Calculated properties

Within r2SCAN, monoclinic AgAu2Pd6 in C2/m is found to have a mean Bader charge (Pd) of 0.02 e, a mean Bader charge (Ag) of 0.23 e and a mean Bader charge (Au) of -0.17 e. The (001) surface of La5Ru2Sn in I4/mcm (ending in half a plane of Sn over 2 La) was studied in r2SCAN, where its work function equals 3.8 eV. tetragonal ErO4P in I41/amd was studied in r2SCAN, where its electron mass (in the ab plane) equals 1.1 m_e and its electron mass (along c) equals 1.5 m_e. Within r2SCAN, trigonal CeCuHP in P-3m1 is found to have a net moment of 0.0 μB per atom. Within HSE06, rhombohedral As4Ir4S3Te in R3 is found to have a density of 10.49 g/cm³, a mean distance to the nearest neighbour of 2.380 Å, a lattice constant a of 8.402 Å, a lattice constant c of 10.04 Å and a mean distance from the As site to its 4 nearest neighbours of 2.435 Å. Within r2SCAN+rVV10, monoclinic FInTe in P21/m is found to have a hole mass (along b) of 0.15 m_e, a hole mass (at 17° from the normal to the ab plane) of 1.1 m_e and a hole mass (at 17° from a) of 5.5 m_e. Within HSE06, Y on Hf's site next to Y on Zr's site in HfZrO4 in Pc (an ordered alloy) (remark: the host may rearrange around Y_Hf–Y_Zr(+2); the host may rearrange around Y_Hf(+1); the host may rearrange around Y_Zr(+1)) is found to have a binding energy (positive if they attract) (Fermi level at the host's own trapped hole's level) of 0.62 eV. RbMgAgTe2 in I-4m2 was studied in PBEsol, where its lowest optical phonon at the zone centre (negative if imaginary) equals 47.28 cm⁻¹, its mean electronic relative permittivity equals 6.351 and its long-wavelength refractive index (mean over directions) equals 2.520. Within r2SCAN+rVV10 shifted to the HSE06 gap, triclinic C8H8N2O2 in P-1 is found to have a refractive index at 589 nm (at 23° from b) of 1.55, a refractive index at 589 nm (at 39° from a) of 2.03 and a refractive index at 589 nm (at 44° from c) of 2.10. Within r2SCAN, cubic Co2GeZn in Fm-3m is found to have a colour CIELAB (L*) of 76, a colour CIELAB (a*) of -4, a colour CIELAB (b*) of 8 and a colour CIELAB (C*) of 9. Within harmonic phonons (r2SCAN, with PBEsol+U's Born charges), hexagonal SV in P63/mmc is found to have a ratio of the lowest phonon gap's upper edge to its lower (1 if there is no gap) by r2SCAN of 1.13 and a harmonic heat capacity per volume at 298 K by r2SCAN of 2.338 MJ/(m³·K). a Rh (111) coating on ZnO (10−10) (wurtzite structure) was studied in r2SCAN+rVV10 (remark: this method failed a lab check: a work of adhesion's change between two substrates), where its work of separation equals 1.86 J/m², its work of adhesion (at most twice the metal's surface energy) equals 1.86 J/m² and its contact angle equals 108 degrees. Within r2SCAN, trigonal Nb2Ti3V4 in P-3m1 (-1% biaxial strain in the (0001) plane) is found to have a volume of 15 Å³ per atom. Within r2SCAN, a zirconium dopant on a hafnium site in hexagonal AlFe3Hf2 in P63/mmc (1 in 12) is found to have a density of states within about 0.4 eV of the Fermi level of 0.609 states/eV per atom, a spin polarisation near the Fermi level of -11.97 %, a net spin moment of the cell of 24.26 μB and a largest spin moment on one atom of 2.122 μB. orthorhombic Au4Ca3Sn4 in Immm was studied in r2SCAN, where its reflectance (450 nm) equals 55 %, its reflectance (550 nm) equals 55 %, its reflectance (633 nm) equals 58 % and its reflectance (650 nm) equals 59 %. cubic Se2Sn in Fd-3m was studied in r2SCAN+rVV10, where its rms displacement along one axis at 298 K (Sn) equals 0.103 Å and its rms displacement along one axis at 298 K (Se) equals 0.104 Å. C4H5AgN4O3 in P21 was studied in HSE06, where its theoretical band gap equals 3.3 eV. NH5VSe2O7 in P21/m was studied in HSE06, where its theoretical least direct gap equals 3.70 eV. Within r2SCAN, LaCu2InO4 in P-3m1 is found to have an electron density of states mass of 0.63 m_e, an effective density of conduction states at 300 K of 1.3e+19 per cm³, a distance to the next conduction band of 2.82 eV, a hole mass of 3.3 m_e, a hole density of states mass of 13 m_e and an effective density of valence states at 300 K of 1.1e+21 per cm³. ZrTaNb3 in Cmcm was studied in r2SCAN, where its unscreened plasma energy of free electrons equals 6.25 eV, its least unscreened plasma energy over polarisations equals 5.08 eV, its lowest plasmon equals 13.03 eV, its plasmonic quality −ε1/ε2 at 633 nm equals 0.50, its sunlight absorbed by an opaque piece equals 30 % and its daylight through a 10 nm film equals 32 %. monoclinic FPuSe in P21/m was studied in r2SCAN, where its energy above hull equals 41 meV/atom, its cohesive energy equals 5.12 eV/atom, its density equals 7.75 g/cm³ and its formation energy with spin-orbit coupling equals -2.872 eV/atom. Within HSEsol+SOC, O substituting for N (next to 6 Mo) in TiMoAlN in P-3m1 (1 in 8) is found to have a density of states within about 0.4 eV of the Fermi level of 0.354 states/eV per atom. Within r2SCAN + SOC, positive charge carriers (holes) in monoclinic AsRuTe in P21/c (remark: The undoped crystal's own electrons and holes change the coefficient by 10 μV/K or more up to 10¹⁹ per cm³ at 900 K, and the second set's often at heavier doping and lower temperature too. Those values hang on the gap, and on giving electrons and holes the same relaxation time. r2SCAN usually makes a gap too narrow. HSE06 gives these bands a gap of 1.60 eV) is found to have a Seebeck coefficient at 300 K (doping 1e+18 per cm³) of 545 μV/K, a Seebeck coefficient at 300 K (doping 1e+19 per cm³) of 355 μV/K, a Seebeck coefficient at 300 K (doping 1e+20 per cm³) of 212 μV/K and a Seebeck coefficient at 300 K (doping 1e+21 per cm³) of 116 μV/K. As measured, Ni3O8V2 (Cmce) has a = 5.927, b = 11.377, c = 8.233 Å (orthorhombic Kagome-staircase, 300 K, Cmca setting, powder XRD, on the paper's own axes). kagome-staircase Ni3O8V2 was studied in B3LYP, where its lattice constant a equals 5.993 Å, its lattice constant b equals 11.491 Å and its lattice constant c equals 8.301 Å.